According to PET-OMAD-S (machine-learned potential), RuO2 (space group P42/mnm) has a min. optical phonon freq. at Γ (imag. as negative) of 156.4 cm-1, a linear CTE α$_{avg}$ (300 K) of 2.914 ppm/K, a heat-capacity-weighted average of the mode Grüneisen parameters at 300 K of 0.777, a heat capacity at 300 K under constant pressure of 53.97 J/(mol K) and a standard entropy at 298.15 K of 47.07 J/(mol K). Experimentally, RuO2 (P42/mnm) has a linear thermal expansion coefficient of 3.6 10⁻⁶/K (polycrystal, 293 K) and a heat capacity of 56.5 J/(mol K) (298 K).
According to r2SCAN, quasi-harmonic to first order, at constant pressure, with the electrons' part, if any, ScPdAs (space group P$\bar{6}$2m, no. 189) has a r2SCAN isobaric heat capacity at 300 K of 73.2 J/(mol K).
At the PET-MAD, harmonic (on a structure that the potential relaxed and DFT didn't) level, LaLuIr$_2$H$_4$ (space group Amm2, no. 38) (element: H) shows an edge ratio ν$_{high}$/ν$_{low}$ of the lowest-lying vibrational band gap predicted by an ML potential (1 for a gapless spectrum) of 3.7, a ZPE (MLIP) of 117.0 meV/atom, a S$_{vib}$ (298 K, MLIP) of 186.4 J/(mol K), a constant-volume heat capacity C$_V$ at 298 K (MLIP, harmonic approximation) of 117.6 J/(mol K), a hydrogen phonon band centre from a machine-learned interatomic potential of 1155 cm-1 and a √⟨u²⟩ per Cartesian direction for H at T = 298 K (machine-learned force field) of 0.149 Å.
At the PBE level, cubic BAs (space group F$\bar{4}$3m, no. 216) shows a linear CTE α$_{avg}$ (300 K) of 4.310 ppm/K, a heat-capacity-weighted average of the mode Grüneisen parameters at 300 K of 0.828, a heat capacity at 300 K under constant pressure of 34.82 J/(mol K) and a standard entropy at 298.15 K of 32.04 J/(mol K). Experiment gives BAs (F-43m) a linear thermal expansion coefficient of 4.2 10⁻⁶/K (zinc blende, 300 to 773 K, powder XRD), a Grüneisen parameter of 0.82 (cubic), a heat capacity of 34.98 J/(mol K) (300 K, handbook value) and a standard entropy of 31.5 J/(mol K) (298 K).
At the PBEsol, harmonic level, BaPt (space group P6$_3$/mmc, no. 194) shows a ratio of upper to lower edge frequency of the lowest phonon band gap (PBEsol, 1 if no gap) of 1, a phonon zero-point energy (ZPE) with the PBEsol functional of 14.8 meV/atom and a vibrational entropy at 298 K (PBEsol) of 102.0 J/(mol K).
According to PET-OMAD, quasi-harmonic to first order, at constant pressure (on a structure that the potential relaxed and DFT didn't), Pd$_3$Pb$_2$S$_2$ (space group R$\bar{3}$m, no. 166) has a constant-pressure heat capacity at 300 K from a machine-learning potential of 169.4 J/(mol K).
According to PET-OMat, harmonic, at constant volume, on a structure that the potential relaxed and DFT didn't, LiCoGe (space group P4/nmm, no. 129) has a constant-volume heat capacity C$_V$ at 298 K (MLIP, harmonic approximation) of 67.2 J/(mol K).
According to a learned potential, quasi-harmonic to first order, at constant pressure, on a structure that the potential relaxed and DFT didn't, Mo$_2$P$_3$ (space group P6$_3$/mmc, no. 194) has a constant-pressure heat capacity at 300 K from a machine-learning potential of 104.0 J/(mol K).
According to PBEsol, harmonic, at constant volume, LiMnO$_2$ (space group Pmmn, no. 59) has a vibrational heat capacity at 298 K from PBEsol harmonic phonon calculations of 77.6 J/(mol K).
According to PBEsol, LaOs$_2$Si$_2$ (space group I4/mmm, no. 139) has a min. optical phonon freq. at Γ (imag. as negative) of 118.8 cm-1, a linear CTE α$_{avg}$ (300 K) of 6.660 ppm/K, a heat-capacity-weighted average of the mode Grüneisen parameters at 300 K of 1.408, a heat capacity at 300 K under constant pressure of 114.00 J/(mol K) and a standard entropy at 298.15 K of 150.65 J/(mol K).
At the PET-OMAD, anharmonic (SCPH), at 300 K, on a structure that the potential relaxed and DFT didn't level, Zr$_4$CN$_3$ (space group P4/mmm, no. 123) (temperature: 300) shows a V(300 K) from SCPH with an ML potential of 12.12 A^3/atom and a lattice vibrational entropy at T = 300 K (SCPH, ML force field) of 148.0 J/(mol K).
According to a learned potential, harmonic, at constant volume, on a structure that the potential relaxed and DFT didn't, CsRb$_2$NaSe$_2$ (space group Cmcm, no. 63) (element: Cs) has a constant-volume heat capacity C$_V$ at 298 K (MLIP, harmonic approximation) of 147.0 J/(mol K).
According to r2SCAN, harmonic, Sr$_2$HgS$_3$ (space group C2/m, no. 12) (element: Sr) has a r2SCAN first phonon gap ω$_{top}$/ω$_{bottom}$ (no gap = 1) of 1.32, a r2SCAN ZPE of 28.8 meV/atom, a vibrational contribution to the entropy at 298 K using the r²SCAN functional of 228.6 J/(mol K), a molar heat capacity at constant volume at 298 K (harmonic, r²SCAN) of 141.0 J/(mol K) and an average vibrational frequency of Sr (r2SCAN) of 117 cm-1.
According to PET-OMAD-S (machine-learned potential), half-Heusler ScPdSb (space group F-43m) has a linear CTE α$_{avg}$ (300 K) of 10.01 ppm/K, a heat-capacity-weighted average of the mode Grüneisen parameters at 300 K of 1.611, a heat capacity at 300 K under constant pressure of 72.06 J/(mol K) and a standard entropy at 298.15 K of 103.68 J/(mol K).
At the a learned potential, harmonic, at constant volume, on a structure that the potential relaxed and DFT didn't level, Sr$_4$FeO$_5$ (space group Immm, no. 71) shows a constant-volume heat capacity C$_V$ at 298 K (MLIP, harmonic approximation) of 218 J/(mol K).
At the PET-MAD, harmonic, at constant volume, on a structure that the potential relaxed and DFT didn't level, Cd$_3$GaSb$_3$ (space group P2$_1$/c, no. 14) shows a constant-volume heat capacity C$_V$ at 298 K (MLIP, harmonic approximation) of 170.1 J/(mol K).
According to a learned potential, harmonic, on a structure that the potential relaxed and DFT didn't, Na3AlF6 (space group R3) has an edge ratio ν$_{high}$/ν$_{low}$ of the lowest-lying vibrational band gap predicted by an ML potential (1 for a gapless spectrum) of 1.06, a ZPE (MLIP) of 54.7 meV/atom and a S$_{vib}$ (298 K, MLIP) of 229 J/(mol K). Measurements on Na3AlF6 (monoclinic, P21/c) find a standard entropy of 238.5 J/(mol K) (298 K).
At the PET-OMat, harmonic, at constant volume, on a structure that the potential relaxed and DFT didn't level, Li$_3$LaCrN$_3$ (space group R$\bar{3}$, no. 148) shows a constant-volume heat capacity C$_V$ at 298 K (MLIP, harmonic approximation) of 151.2 J/(mol K).
According to PET-OMAD-S (machine-learned potential), cubic ZnS has a linear CTE α$_{avg}$ (300 K) of 6.282 ppm/K, a heat-capacity-weighted average of the mode Grüneisen parameters at 300 K of 0.735, a heat capacity at 300 K under constant pressure of 45.22 J/(mol K) and a standard entropy at 298.15 K of 58.82 J/(mol K). Measurements on it find a linear thermal expansion coefficient of 6.7 10⁻⁶/K (cubic), a Grüneisen parameter of -0.14 (zincblende, low-temperature limit, from thermal expansion), a heat capacity of 10.8 cal/(mol K) (sphalerite, 298 K) and a standard entropy of 58 J/(mol K) (zinc blende, 298 K).
According to PBEsol, BeTe (space group F-43m) has a linear CTE α$_{avg}$ (300 K) of 7.357 ppm/K, a heat-capacity-weighted average of the mode Grüneisen parameters at 300 K of 0.863, a heat capacity at 300 K under constant pressure of 41.30 J/(mol K) and a standard entropy at 298.15 K of 52.70 J/(mol K). In the lab, it shows a linear thermal expansion coefficient of 7.66 10⁻⁶/K (zinc blende, 300 K).
According to PBEsol, quasi-harmonic to first order, at constant pressure, with the electrons' part, if any, NiSi$_2$P$_3$ (space group Imm2, no. 44) has a PBEsol specific heat at constant pressure at 300 K of 124.2 J/(mol K).
At the PET-MAD corrected by r2SCAN, by thermodynamic integration level, Sc$_5$Sn$_3$ (space group P6$_3$/mcm, no. 193) shows a melting temperature of 2127 K, a latent heat of melting from a potential corrected by density functional theory of 255.2 kJ/mol and a volume change on melting (DFT-corrected potential) of 6.5 %. Experiment gives it a melting point of 1800 °C (DTA).
According to r2SCAN, quasi-harmonic to first order, at constant pressure, with the electrons' part, if any, MoCoB4 (space group P-6m2) has a r2SCAN isobaric heat capacity at 300 K of 100.2 J/(mol K).
At the PBEsol level, hexagonal Na$_3$Sb (space group P6$_3$/mmc, no. 194) shows a min. optical phonon freq. at Γ (imag. as negative) of 45.07 cm-1, a linear CTE α$_{avg}$ (300 K) of 26.69 ppm/K, a CTE perpendicular to c at 300 K of 31.34 ppm/K, a c-axis coefficient of thermal expansion (CTE) at 300 K of 17.39 ppm/K, a heat-capacity-weighted average of the mode Grüneisen parameters at 300 K of 1.175 and a heat capacity at 300 K under constant pressure of 99.44 J/(mol K).
At the PBEsol level, L12 Pt3Sn (space group Pm-3m) (at 9 GPa) shows a min. optical phonon freq. at Γ (imag. as negative) of 102.3 cm-1, a linear CTE α$_{avg}$ (300 K) of 8.844 ppm/K, a heat-capacity-weighted average of the mode Grüneisen parameters at 300 K of 2.834, a heat capacity at 300 K under constant pressure of 99.64 J/(mol K) and a standard entropy at 298.15 K of 163.72 J/(mol K).
According to PBEsol, harmonic, BiTh$_2$N$_2$ (space group I4/mmm, no. 139) (element: Bi) has a ratio of upper to lower edge frequency of the lowest phonon band gap (PBEsol, 1 if no gap) of 1.78, a phonon zero-point energy (ZPE) with the PBEsol functional of 45.8 meV/atom, a vibrational entropy at 298 K (PBEsol) of 165.5 J/(mol K), an average Bi vibrational frequency (PBEsol) of 52 cm-1, an average force constant of the Bi atoms from DFT-PBEsol of 39 N/m and a 1D u$_{rms}$ (Bi, 0 K, PBEsol) of 0.0431 Å.
At the a learned potential, harmonic, at constant volume, on a structure that the potential relaxed and DFT didn't level, TaCrH$_3$ (space group P4/nmm, no. 129) (element: H) shows a constant-volume heat capacity C$_V$ at 298 K (MLIP, harmonic approximation) of 53.5 J/(mol K).
At the PET-MAD, harmonic, at constant volume, on a structure that the potential relaxed and DFT didn't level, LaPtSi (space group I4$_1$md, no. 109) shows a constant-volume heat capacity C$_V$ at 298 K (MLIP, harmonic approximation) of 71.4 J/(mol K).
According to PET-MAD, harmonic, at constant volume, on a structure that the potential relaxed and DFT didn't, CsCd$_4$As$_3$ (space group P4/mmm, no. 123) (element: Cs) has a constant-volume heat capacity C$_V$ at 298 K (MLIP, harmonic approximation) of 195.2 J/(mol K).
At the PET-OMAD-S (machine-learned potential) level, InAlN$_2$ (space group I$\bar{4}$2d, no. 122) shows a min. optical phonon freq. at Γ (imag. as negative) of 134.6 cm-1, a linear CTE α$_{avg}$ (300 K) of 2.944 ppm/K, a heat-capacity-weighted average of the mode Grüneisen parameters at 300 K of 0.623, a heat capacity at 300 K under constant pressure of 70.84 J/(mol K) and a standard entropy at 298.15 K of 68.40 J/(mol K).
According to PET-MAD, harmonic (on a structure that the potential relaxed and DFT didn't), Y$_2$In$_3$N$_5$ (space group Cmc2$_1$, no. 36) has an edge ratio ν$_{high}$/ν$_{low}$ of the lowest-lying vibrational band gap predicted by an ML potential (1 for a gapless spectrum) of 1.5, a ZPE (MLIP) of 59.2 meV/atom, a S$_{vib}$ (298 K, MLIP) of 228 J/(mol K) and a constant-volume heat capacity C$_V$ at 298 K (MLIP, harmonic approximation) of 199 J/(mol K).
According to PBEsol, L10 PtZn (under 7.5 GPa) has a min. optical phonon freq. at Γ (imag. as negative) of 176.2 cm-1, a linear CTE α$_{avg}$ (300 K) of 8.893 ppm/K, a heat-capacity-weighted average of the mode Grüneisen parameters at 300 K of 2.199, a heat capacity at 300 K under constant pressure of 48.60 J/(mol K) and a standard entropy at 298.15 K of 71.14 J/(mol K).